{"compound": "HgCu2GeTeSe3", "space_group": "Cm, No. 8", "system": "(11-1) face, outermost layer Se, subsurface Cu and Se", "method": "r²SCAN+rVV10", "work function Φ [eV]": 5.7}
{"compound": "MnLaSi", "space_group": "Pnma, No. 62", "system": "(100) face", "measured": "MnLaSi (P4/nmm): work function = 3.2 eV", "method": "DFT-r2SCAN", "work function Φ [eV]": 4.1}
{"compound": "Zr2PtGe", "space_group": "P21/m", "system": "(100) surface, 10.2 Å film", "method": "DFT-HSE06", "work function Φ [eV]": 3.8}
{"compound": "Sr6Ge5N2", "space_group": "Pmmn", "system": "(010) surface, ending in Ge over Sr, Sr, Ge and N", "method": "DFT-r2SCAN", "work function Φ [eV]": 3.1}
{"compound": "Heusler SnFeCo2", "space_group": "Fm-3m, No. 225", "system": "(311) face", "method": "DFT-r2SCAN", "work function Φ [eV]": 4.2}
{"compound": "YbIrIn5", "space_group": "P4/mmm", "system": "(001) surface, ending in 2 In over Ir", "method": "DFT-r2SCAN", "work function Φ [eV]": 4.0}
{"compound": "Pd6ZrNa", "space_group": "P4/mmm, No. 123", "system": "(201) face", "method": "DFT-r2SCAN", "work function Φ [eV]": 4.0}
{"compound": "AlAg6", "space_group": "R-3, No. 148", "system": "(0001) face, thickness t = 4.7 Å", "method": "DFT-PBEsol", "work function Φ [eV]": 4.6}
{"compound": "NiAs-type SnCu", "system": "(10-11) face, outermost layer Cu, subsurface Sn", "method": "DFT-r2SCAN", "work function Φ [eV]": 4.2}
{"compound": "GaY6Te5", "space_group": "C2/m, No. 12", "system": "(10-1) face, outermost layer Y, subsurface Y4GaTe5", "method": "r²SCAN+rVV10", "work function Φ [eV]": 3.2}
{"compound": "Co2SiP", "space_group": "P21/c, No. 14", "system": "(101) face, spin-unpolarized", "method": "DFT-r2SCAN", "work function Φ [eV]": 5.0}
{"compound": "Hf2Pt3", "space_group": "I4/mmm", "system": "(110) surface", "method": "r²SCAN+rVV10", "work function Φ [eV]": 4.4}